{"compound": "B1 BrRb", "system": "on the r2SCAN+rVV10 structure", "experimental value": "electronic permittivity = 2.3", "method": "r²SCAN+rVV10 with independent particles and r²SCAN+rVV10's gap", "electronic part of the relative permittivity (ε_el)": 2.66}
{"compound": "BeSnP2", "space_group": "I-42d", "method": "DFT (r2SCAN)", "electronic part of the relative permittivity (ε_el)": 9.81, "ionic part of the relative permittivity": 1.95, "n": 3.13, "Δn": 0.091, "R (below E_g)": 0.266, "clamped-ion polarisability [Å³ per formula unit]": 14.2}
{"compound": "Au2MgO16S4", "space_group": "Fdd2, no. 43", "method": "hybrid DFT (HSE06)", "electronic part of the relative permittivity (ε_el)": 2.99, "n": 1.73, "Δn": 0.331, "R (below E_g)": 0.071, "clamped-ion polarisability [Å³ per formula unit]": 30.0}
{"compound": "CsGaS2-mC16", "space_group": "C2/c, no. 15", "method": "r²SCAN and r²SCAN+rVV10", "electronic part of the relative permittivity (ε_el)": 3.66, "ionic part of the relative permittivity": 3.52, "n": 1.91, "Δn": 0.225, "R (below E_g)": 0.098, "clamped-ion polarisability [Å³ per formula unit]": 13.5}
{"compound": "novgorodovaite (Ca2(C2O4)Cl2·2H2O)", "experimental value": "refractive index = 1.725 (at 589 nm, greatest principal value, optical mineralogy)", "method": "hybrid DFT (HSE06)", "electronic part of the relative permittivity (ε_el)": 2.69, "n": 1.64, "Δn": 0.139, "R (below E_g)": 0.059, "clamped-ion polarisability [Å³ per formula unit]": 16.2}
{"compound": "SrHCl", "space_group": "P4/nmm", "method": "hybrid DFT (HSE06)", "electronic part of the relative permittivity (ε_el)": 3.30, "n": 1.82, "Δn": 0.004, "R (below E_g)": 0.084, "clamped-ion polarisability [Å³ per formula unit]": 6.08}
{"compound": "BaAl4S7", "space_group": "Pmn21", "method": "hybrid DFT (HSE06)", "electronic part of the relative permittivity (ε_el)": 4.47, "n": 2.11, "Δn": 0.004, "R (below E_g)": 0.128, "clamped-ion polarisability [Å³ per formula unit]": 35.4}
{"compound": "alpha-GaHO2", "space_group": "Pnma, no. 62", "experimental value": "refractive index = 1.827 (at 589 nm)", "method": "DFT (r2SCAN)", "electronic part of the relative permittivity (ε_el)": 3.49, "ionic part of the relative permittivity": 6.52, "n": 1.87, "Δn": 0.008, "R (below E_g)": 0.091, "clamped-ion polarisability [Å³ per formula unit]": 3.55}
{"compound": "DyNaS2", "space_group": "R-3m, no. 166", "method": "DFT (r2SCAN)", "electronic part of the relative permittivity (ε_el)": 4.81, "ionic part of the relative permittivity": 7.92, "n": 2.19, "Δn": 0.271, "R (below E_g)": 0.140, "clamped-ion polarisability [Å³ per formula unit]": 12.1}
{"compound": "F6K3NO3Si", "space_group": "P63/mmc, no. 194", "method": "hybrid DFT (HSE06)", "electronic part of the relative permittivity (ε_el)": 2.01, "n": 1.42, "Δn": 0.077, "R (below E_g)": 0.030, "clamped-ion polarisability [Å³ per formula unit]": 11.6}
{"compound": "Lu3Ga5O12", "space_group": "Ia-3d", "method": "DFT (r2SCAN)", "electronic part of the relative permittivity (ε_el)": 3.88, "ionic part of the relative permittivity": 9.32, "n": 1.97, "Δn": 0.000, "R (below E_g)": 0.107, "clamped-ion polarisability [Å³ per formula unit]": 26.3}
{"compound": "Ba2CuIO2", "space_group": "P21/m, no. 11", "method": "hybrid DFT (HSE06)", "electronic part of the relative permittivity (ε_el)": 3.54, "n": 1.88, "Δn": 0.048, "R (below E_g)": 0.093, "clamped-ion polarisability [Å³ per formula unit]": 18.3}
{"compound": "Ca3Ga2O6", "space_group": "I4/mmm, no. 139", "method": "DFT (r2SCAN)", "electronic part of the relative permittivity (ε_el)": 3.72, "ionic part of the relative permittivity": 29.5, "n": 1.93, "Δn": 0.047, "R (below E_g)": 0.101, "clamped-ion polarisability [Å³ per formula unit]": 15.3}
{"compound": "AgInAl4Te8", "space_group": "C2", "method": "r²SCAN and r²SCAN+rVV10", "electronic part of the relative permittivity (ε_el)": 7.79, "ionic part of the relative permittivity": 2.39, "n": 2.79, "Δn": 0.024, "R (below E_g)": 0.223, "clamped-ion polarisability [Å³ per formula unit]": 74.0}
{"compound": "CoCu3F8", "space_group": "P1, no. 1", "method": "r²SCAN+U and HSE06", "electronic part of the relative permittivity (ε_el)": 2.34, "ionic part of the relative permittivity": 4.09, "n": 1.53, "Δn": 0.083, "R (below E_g)": 0.044, "clamped-ion polarisability [Å³ per formula unit]": 11.5}
{"compound": "O8Sn3Zn2", "space_group": "P63mc, no. 186", "method": "hybrid DFT (HSE06)", "electronic part of the relative permittivity (ε_el)": 3.76, "n": 1.94, "Δn": 0.159, "R (below E_g)": 0.102, "clamped-ion polarisability [Å³ per formula unit]": 18.0}